Calculated properties

Formula  Symmetry  System  Theory  Smallest direct energy gap from single-shot GW with r²SCAN orbitals and eigenvalues [eV]  r2SCAN-based G0W0 direct–fundamental gap difference [eV]  measured
FeSi-type ruthenium monosilicide  #198  start: r²SCAN  G0W0@r2SCAN  0.56  0.12  band gap = 0.31 eV (activated resistivity)